First-principles data

Zn2Sn2Sb3P in #5 by perturbation theory (r²SCAN) -> ion-clamped dielectric constant passed to AMSET 15.9
MgAs2O6 in #162 by LDA -> V/N 10 Å3/atom
InSnTaO6 in P312, (2-1-11) surface by r2SCAN -> E_surf 1.4 J/m²
MgAg2SnS4 in #23 by PBEsol -> directional harmonic mean hole mass ⟨1/mh*⟩⁻¹ 0.441 m_e
Ni2Mn3O8 in #2 by r2SCAN -> ρ 5.52 g/cc, energy relative to competing phases 29 meV atom⁻¹, E_coh 4.99 eV per atom
OsSi2 in Cmce by r²SCAN+rVV10 -> ρ 9.71 g/cc, energy relative to competing phases -105 meV atom⁻¹, E_coh 6.55 eV per atom; vs experiment: density 9.66 g/cm³ (orthorhombic)
Y6SeO12 in #148, sulfur incorporated on the oxygen sublattice, 18f lattice site located at 0.04, 0.18, 0.89 by DD-RSH-CAM -> (3+/2+) CTL above the VBM 1.17 eV, (3+/2+) CTL below the CBM 4.25 eV, (2+/0) CTL above the VBM 2.52 eV, (2+/0) CTL below the CBM 2.90 eV
In4Ga in P4/nbm, neutral Ga vacancy, Ga-rich by r2SCAN -> formation energy 0.2 eV
CaNi3Ga2 in P6/mmm by r2SCAN -> real permittivity ε′ at 633 nm -9.8, imaginary permittivity ε″ at 633 nm 9.8
Y3Ag2Au in P-3m1 by r2SCAN -> D(EF) with spin-orbit interaction 0.59 per eV per atom
HfTiCu in #129 by r2SCAN -> calculated band-gap energy 0.0 eV
Zr2CoCu in #38 by r2SCAN -> log-log slope of magnetic moment versus volume 2.75, bulk modulus B 128 GPa
Al4GeO8 in C2/m, at 300 K by r2SCAN -> phonon frequency at which cumulative κ_lat reaches 50% of the total 124 cm-1, phonon frequency at which cumulative κ_lat reaches 90% of the total 324 cm-1
Mg2P2Se6 in #148, phosphorus vacancy defect by HSE06 -> (+/0) CTL above the VBM 1.82 eV, (+/0) CTL below the CBM 1.19 eV, (0/-) CTL above the VBM 2.01 eV, (0/-) CTL below the CBM 1.00 eV, (-/3-) CTL above the VBM 2.38 eV, (-/3-) CTL below the CBM 0.63 eV
Ca2Pd3CuGe4 in #115 by r2SCAN -> average Bader volume of Ca 13.9 Å^3, average Bader volume of Pd 21.7 Å^3, average Bader volume of Cu 15.6 Å^3, average Bader volume of Ge 19.1 Å^3
Nb5Se4(110) deposited on BaMg2Bi2(0001) by r²SCAN+rVV10 -> shortest interfacial contact distance 2.57 angstrom
KSeO2F in #11, -0.8% strain applied along the [100] axis by r2SCAN -> V/N 18 Å3/atom
NiGeO3 in #148 by HSE06 -> calculated Eg (direct) 4.86 eV, calculated band gap with SOC 4.75 eV
LiCd2GaS4 in #121 by a hybrid's calculation of manganese's light (HSE06 ΔSCF on r²SCAN+U's structure, scaled to measurement) -> Mn²⁺ emission energy 2.154 eV
YNi2Ge in #194 by r2SCAN -> product of resistivity and electron mean free path along the least favourable axis 15.8 ×10⁻¹⁶ Ω m²
AuAgCl6 in #149 by LDA -> lowest ω_opt(Γ) (< 0 if imaginary) 61.35 cm-1
Ba4PtAu2 in #12 by r2SCAN -> product of resistivity and electron mean free path along the least favourable axis 62.8 ×10⁻¹⁶ Ω m²
La6N3SeS2 in #12 by r2SCAN -> formation energy -2.0 eV per atom
K4P2S6·4H2O in #14 by r2SCAN -> G 8.9 GPa, elastic modulus 23.3 GPa, Poisson ratio (ν) 0.31, ρ 1.98 g/cc, bulk modulus B 20.6 GPa, universal elastic anisotropy index 1.1
Ta2CB in #187 by PBEsol -> density of states within about 0.2 eV of the Fermi energy 0.265 states/eV per atom, average band velocity magnitude at EF 5.876 10⁵ m/s, Drude plasma energy ħω_p averaged over directions 4.426 eV, Drude ħω_p (ab-plane component) 3.277 eV, free-carrier plasma energy in the c direction 6.107 eV, ρ × λ (directional average) 17.59 10⁻¹⁶ Ω m²
infinite-layer SrCuO2 in P4/mmm by r2SCAN -> formation energy -1.9 eV per atom
Al5P3S3 in #25 by r2SCAN -> u_rms(Al) along a at 298 K 0.089 angstrom, b-axis RMS displacement of Al at 298 K 0.089 angstrom, root-mean-square displacement of aluminum along the c axis at 298 K 0.092 angstrom, u_rms(P) along a at 298 K 0.082 angstrom, b-axis RMS displacement of P at 298 K 0.085 angstrom, root-mean-square displacement of phosphorus along the c axis at 298 K 0.084 angstrom
Zr2Pd2Cu2GaAl in #115 by r2SCAN -> single-crystal elastic constant C11 207 GPa, single-crystal elastic constant C12 107 GPa, single-crystal elastic constant C13 140 GPa, single-crystal elastic constant C33 174 GPa, single-crystal elastic constant C44 48.9 GPa, single-crystal elastic constant C66 16.3 GPa
amorphous molybdenum-nickel-cobalt alloy (55 at.% Mo, 34 at.% Ni and 11 at.% Co) by r2SCAN (remark: a learned potential made the glass; some cells are partly ordered; this method failed its lab check) -> lattice component of the thermal conductivity at 300 K 0.84 W m⁻¹ K⁻¹
Zr2NiGe2 in C2/m, (001) surface, 8.5 Å film by HSE06 (remark: doubtful: it includes the strain energy of another functional's geometry) -> E_surf 1.9 J/m²
La2VN3 in #71 by r2SCAN -> La 5d contribution to N(EF) in states per eV per La atom 0.15, La 4f contribution to N(EF) in states per eV per La atom 0.025, V 3d contribution to N(EF) in states per eV per V atom 0.28, N 2p contribution to N(EF) in states per eV per N atom 0.041
Mg3Pd6Cu in #11 by r2SCAN -> Pd 4d contribution to N(EF) in states per eV per Pd atom 0.17, Cu 3d contribution to N(EF) in states per eV per Cu atom 0.13